DFT results

At the DFT (r2SCAN) level, PbY3C (space group Pm-3m, cubic) shows an ω_p of 3.21 eV, a v_F,rms of 4.57 ×10⁵ m/s and an electrical resistivity times electron MFP of 22.0 ×10⁻¹⁶ Ω m².

At the DFT (r2SCAN) level, yttrium chromate(V) (YCrO4) (space group I4_1/amd, tetragonal) shows a theoretical band gap of the insulating spin channel of 3.14 eV.

At the DFT (r2SCAN) level, Zn3RuZr4 (space group P4/mmm, tetragonal) shows a Zr 4d PDOS at E_F (states/eV/Zr atom) of 0.44, a Ru 4d PDOS at E_F (states/eV/Ru atom) of 0.26 and a Zn 3d PDOS at E_F (states/eV/Zn atom) of 0.006.

According to r2SCAN+rVV10, Sr5Sb3O (space group I4/mcm, tetragonal) has a K_0 of 38 GPa.

According to DFT (r2SCAN), In3Au2IrZr2Hf (space group Amm2, orthorhombic) has a mean atomic volume of 20.1 Å³ per atom.

According to r2SCAN shifted to the HSE06 gap, Ta4Ti2Ba7O21 (space group R-3m, rhombohedral) has a refractive index n (λ → ∞) of 2.10, an optical dielectric constant of 4.42, an index of refraction n for 589 nm light of 2.15, an optical anisotropy Δn in the long-wavelength limit of 0.090, a birefringence value (Δn) at λ = 589 nm of 0.099 and a ν_d of 30.

According to a hybrid's calculation of manganese's light (HSE06 ΔSCF on r2SCAN+U's structure, scaled to measurement), Ca2CdTeO6 (space group P21/c) has an E_em(Mn²⁺) of 2.072 eV.

According to HSE06+D3, C5H4N2O2 (space group P2_1/m, monoclinic) (-3% uniaxial strain along [010], other dimensions held) (remark: doubtful) has a harmonic mean of the directional hole effective masses of 6.371 m0.

According to DFT (r2SCAN), a neutral missing As atom in Ga8As7N (space group F-43m, cubic) (site 24g at 0.5 0.25 0.25, As-rich) has an E_f (unrelaxed) of 3.11 eV.

At the r2SCAN+rVV10 level, Ba3AsI2 (space group C2/m, monoclinic) shows a resistivity–mean free path product along the worst axis of 40.7 ×10⁻¹⁶ Ω m².

At the DFT (r2SCAN) level, a neutral Rh vacancy in RhCoAl2 (space group Fm-3m) (32-atom cell) shows a DOS near E_F (about ±0.4 eV) of 0.302 states/eV per atom.

According to r2SCAN+rVV10, Rb2BaPbBr6 (space group P21/c) has an energy above the convex hull of 48 meV atom⁻¹, an energy of cohesion of 3.43 eV/atom, a ρ of 4.25 g cm⁻³ and a formation energy with SOC of -1.816 eV/atom.